Computed values

We ran r2SCAN+U+rVV10 on Tl2MoCl6 (I4/mmm) and found that its density of states effective mass for electrons is 1.9 m₀, its effective density of states for electrons at T = 300 K is 6.8e+19 per cm³, its ΔE to next CB (same spin) is 1.16 eV, its valence-band hole effective mass is 2.1 m₀, its density of states effective mass of holes is 3.4 m₀ and its effective density of states in the valence band at 300 K is 1.6e+20 per cm³. When Y2TaPt3Si4 (P-4m2) is calculated with r²SCAN, the DOS at E_F is 0.39 per eV per atom. When monoclinic F7NiSc (No. 4) is calculated with r²SCAN, the ρ is 3.80 g cm⁻³, the formation energy with respect to competing phases is -5 meV atom⁻¹ and the cohesion energy is 4.39 eV atom⁻¹. When Mn2CrSe4 (P-1) is calculated with r²SCAN, the normalized volume derivative of the magnetic moment, (V/M)(dM/dV) is 0.37 and the bulk modulus −V(∂P/∂V) is 54.3 GPa. When tetragonal AgAl3Ni4 (No. 123) is calculated with BLYP (remark: doubtful: it includes the strain energy of another functional's geometry), the formation enthalpy is -0.41 eV atom⁻¹. We ran r²SCAN on Rh12IrPt3 (P4/mmm) and found that its small-sphere absorption in water over the 400–700 nm range is 6.8 μm²/μm³ and its small-sphere absorption in water over the 700–1350 nm range is 1.5 μm²/μm³. When orthorhombic AgLaNi (No. 63) is calculated with r²SCAN, the occupation n_4d per Ag atom is 9.8 and the E_F-referenced center of mass of the occupied Ag 4d partial DOS is -4.87 eV. When monoclinic CoNi5 (No. 12) is calculated with r²SCAN, the electric field gradient (EFG) V_zz at cobalt nuclei is -1.94 ×10²¹ V/m², the electric field gradient asymmetry η at the cobalt nucleus is 0.59, the unsigned quadrupole coupling constant (QCC) of Co is 19.7 MHz and the max. NQR freq. (Co) is 4.07 MHz. In experiments on Co2ScSn (Fm-3m), the ordered moment is 0.55 μB (for Co, magnetization at 5 K). We ran GGA-PBEsol on cubic Co2ScSn (No. 225) and found that its density of states within about 0.2 eV of the Fermi energy is 0.387 states/eV per atom, its ⟨v_F⟩ is 4.138 10⁵ m/s, its electron spin polarization in an energy window around E_F is 76.78 % and its largest atomic spin magnetic moment is 0.628 Bohr magnetons. When monoclinic Cu2SSe3SiZn (No. 8) is calculated with r²SCAN, the theoretical smallest direct band-gap energy E_g,dir is 1.01 eV. When Rb2KAs2Cl9 (P321) is calculated with HSE, the theoretical smallest direct band-gap energy E_g,dir is 3.12 eV and the theoretical E_g (with SOC) is 3.09 eV. We ran r2SCAN with HSE06 band edges on a phosphorus-for-silicon substitution (P(Si)) in orthorhombic CaSiSr (No. 62) (optimal growth conditions for forming the defect) (remark: further charges may be stable) and found that its midgap formation energy is -0.10 eV. We ran r2SCAN+U on Cu3Mg2TaO6 (P63/mcm) and found that its theoretical smallest direct band-gap energy E_g,dir is 2.29 eV. When monoclinic AsMgSbSn (No. 9) is calculated with HSE, the formation enthalpy is -0.30 eV atom⁻¹. We ran r²SCAN on SrNbF7 (P21/m) and found that its per-axis rms displacement of Sr atoms from equilibrium at 0 K is 0.042 angstrom, its per-axis rms displacement of Nb atoms from equilibrium at 0 K is 0.035 angstrom and its per-axis rms displacement of F atoms from equilibrium at 0 K is 0.066 angstrom. We ran r²SCAN on monoclinic AlBa2GePd6 (No. 12) and found that its mean Bader charge on barium atoms is 1.33 e, its mean Bader charge on palladium atoms is -0.74 e, its mean Bader charge on aluminum atoms is 1.66 e and its mean Bader charge on germanium atoms is 0.11 e.